According to r2SCAN+rVV10, Br1 N1 Zr1 (R-3m) has an rms vibrational amplitude of zirconium along a single axis at T = 0 K of 0.033 Å, an rms vibrational amplitude of nitrogen along a single axis at T = 0 K of 0.051 Å and an rms vibrational amplitude of bromine along a single axis at T = 0 K of 0.042 Å. According to r2SCAN+U, Ba1 Cs2 O7 Pu2 (I4/mmm) has an E above hull of 0.0 meV per atom and a density ρ of 7.38 g/cm³. At the r2SCAN+rVV10 level, Li1 Na1 Pb1 Se2 (C2/m) shows a NN Li–Se separation of 2.52 Å, a NN Pb–Se separation of 2.84 Å and a NN Na–Se separation of 2.86 Å. At the r2SCAN level, Cu2 Se4 Zn1 Zr1 (I-42m) (+1.5% shear strain between [001] and [100]) (remark: doubtful) shows an ε(0) of 11.9. At the r2SCAN+U level, Mn1 O12 W3 (P-1) shows a largest site-resolved magnetic moment of 2.45 Bohr magnetons, a magnetization of 0.00 T and an energy of the lowest non-ferromagnetic order relative to the ferromagnetic state of -5 meV per magnetic atom. At the r2SCAN level, Co1 Ni1 Pt4 (P4/mmm) shows a magnetic moment at the Co site of 2.27 Bohr magnetons and a magnetic moment at the Ni site of 1.09 Bohr magnetons. At the r2SCAN+rVV10 level, N4 Na1 Ta1 W1 (P-1) shows an atomic volume of 13.2 Å³ per atom. At the a dielectric-dependent hybrid with spin–orbit coupling level, a PbHfO3/Sr0.5Ca0.5Zr0.25Hf0.75O3 heterostructure grown on PbSnO3(001) shows a valence band offset ΔEv (positive if lower in Sr0.5Ca0.5Zr0.25Hf0.75O3) of 1.222 eV, a computed band gap of PbHfO3 of 3.543 eV and a computed band gap of Sr0.5Ca0.5Zr0.25Hf0.75O3 of 6.317 eV. According to vdW-DF3-opt2, Co1 Sc2 (I4/mcm) has a ΔHf of -0.29 eV/atom. When Co1 Sc2 (I4/mcm) is measured, the formation enthalpy is -80.09 kJ/mol (powder, direct synthesis calorimetry). According to HSE06 with spin–orbit coupling, holes in LiCaMgSiN3 (C2/m) has a maximum PF/τ at room temperature of 7.2 ×10¹⁰ W/(m K² s), a maximum PF/τ at 600 K of 20 ×10¹⁰ W/(m K² s) and a maximum PF/τ at 900 K of 31 ×10¹⁰ W/(m K² s). At the r2SCAN level, C2 Cr1 Ga2 V3 (P3m1) shows a slope of ln(magnetic moment) vs. ln(volume) of 3.77 and a modulus of hydrostatic compression of 170 GPa. At the r2SCAN level, wolframite-type ScTaO4 (-3% uniaxial strain along [010]) shows a min. optical phonon freq. at Γ (imag. as negative) of 115.9 cm⁻¹, an average electronic part of the relative permittivity of 4.691 and a n∞ (orientational average) of 2.166. According to r2SCAN, Cr1 Hg3 (I4/mmm) (remark: not the ground state) has a magnetic moment per atom of 0.00 Bohr magnetons per atom. At the r2SCAN+rVV10 level, a C2/c Cu6Sn5(001)/Cmcm YGe(001) stack shows a work of interfacial separation of 1.91 J/m2, a minimum distance across the interface d_min of 2.29 Å and a junction contact potential of 1.18 eV. At the r2SCAN level, La2 P3 Rh4 Sn1 (P-4m2) shows an unscreened plasma energy of the conduction electrons of 3.52 eV, a minimum Drude plasma frequency over polarization directions of 2.92 eV, an energy of the lowest plasmon mode of 15.90 eV, an opaque-surface solar absorptance α_sol of 48 %, a luminous transmittance of a 10 nm thick film of 31 % and a width of the hyperbolic frequency range of 0.00 eV. According to r2SCAN, Rb2SeO4 (Pnma) has a ΔHf of -1.55 eV/atom. In the lab, it shows a formation enthalpy of -1116.5 kJ/mol (powder, 298.15 K, solution calorimetry). According to r2SCAN, O14 P5 Sm1 (P21/c) has a ΔHf of -2.54 eV/atom. At the r2SCAN level, FeNiP (P-62m) shows a magnetic moment per atom of 0.00 Bohr magnetons per atom. According to HSE06 with spin–orbit coupling, valence-band holes in Ag1 Cs2 S4 Ta1 (Fddd) has a maximum PF/τ at room temperature of 16 ×10¹⁰ W/(m K² s), a maximum PF/τ at 600 K of 28 ×10¹⁰ W/(m K² s) and a maximum PF/τ at 900 K of 38 ×10¹⁰ W/(m K² s). According to HSE06, Ga4C3 (R-3m) has a min. optical phonon freq. at Γ (imag. as negative) of 101.5 cm⁻¹. According to r2SCAN, Ce1 Cr1 H1 N2 (P4/mmm) has an atomic volume of 10.3 Å³ per atom. According to r2SCAN, Ba2Zn3GaGe4 (P-4m2) has a λ at the reflectance dip of 730 nm and a reflectance at the dip minimum of 50 %. At the r2SCAN+U level, Cr1 Fe1 Mg14 O16 (Pmmm) (remark: has imaginary modes; without LO-TO splitting) shows a highest Γ-point phonon frequency of 642 cm⁻¹. At the r2SCAN+rVV10 level, Cs2 Si1 Te4 Zn1 (Fddd) shows a number of electrons in occupied 5p states per Cs atom of 6.0, a normalized first moment of the occupied Cs 5p projected density of states about the VBM of -8.67 eV, a number of electrons in occupied 3d states per Zn atom of 10, a normalized first moment of the occupied Zn 3d projected density of states about the VBM of -6.61 eV, a number of electrons in occupied 3p states per Si atom of 2.5 and a number of electrons in occupied 5s states per Te atom of 1.8. At the Boltzmann equation in the hybrid HSE06, with S's mass set to 89 level, N1 S1 Y2 (R-3m) (temperature: 300, mass of: S, mass: 89.0) shows a mean frequency-normalised phonon broadening at room temperature from HSE06 Boltzmann transport with one element's atomic mass artificially changed of 0.90 %, a proportion of lattice thermal conductivity due to interband phonon tunnelling at room temperature (Boltzmann transport, HSE06, modified mass for one element) of 0.65 %, a relative contribution of four-phonon processes to the scattering of heat-carrying modes at room temperature, from the HSE06 Boltzmann transport equation with the atomic mass of one element modified of 8.5 % and a κL-weighted median phonon MFP at room temperature (HSE06 BTE, one element's atomic mass modified) of 39.4 nm. According to r2SCAN, Dy1 Pr1 S3 (Pnma) has a ΔHf of -2.40 eV/atom. At the r2SCAN level, Ca5Sn4 (C2/m) shows a first-neighbor distance r(Sn–Sn) of 2.92 Å and a NN Ca–Sn separation of 3.15 Å. According to r2SCAN+rVV10, F3 I1 O5 Zn3 (Cmmm) has a computed bandgap energy of 1.31 eV. According to r2SCAN, S5 Se1 Y6 (C2/m) has a G-modulus of 46.2 GPa, a Young's modulus of 119 GPa, a Poisson ratio (ν) of 0.29, a density ρ of 4.95 g/cm³, a modulus of hydrostatic compression of 93.7 GPa and a universal anisotropy index (5G_V/GR + KV/KR − 6) of 2.5. At the r2SCAN level, Na1 O9 Pu2 Rb3 (P-3m1) shows an atomic volume of 16.0 Å³ per atom. According to r2SCAN+rVV10 shifted to the HSE06 gap, In1 Sb9 Sr11 (Iba2) has a n∞ of 3.27, an optical dielectric constant of 10.7, a RI at 589 nm of 4.27, an optical anisotropy Δn in the long-wavelength limit of 0.161, an optical anisotropy Δn (589 nm) of 0.663 and an optical absorption edge at 1 μm⁻¹ (direct transitions only) of 1.56 eV. According to HSE06, an In1 Ir2 Nb2 Sb1(101) slab (I-42d) (top layer Ir, then NbSb, from the bulk band edges) has a CBM depth below vacuum of 3.59 eV.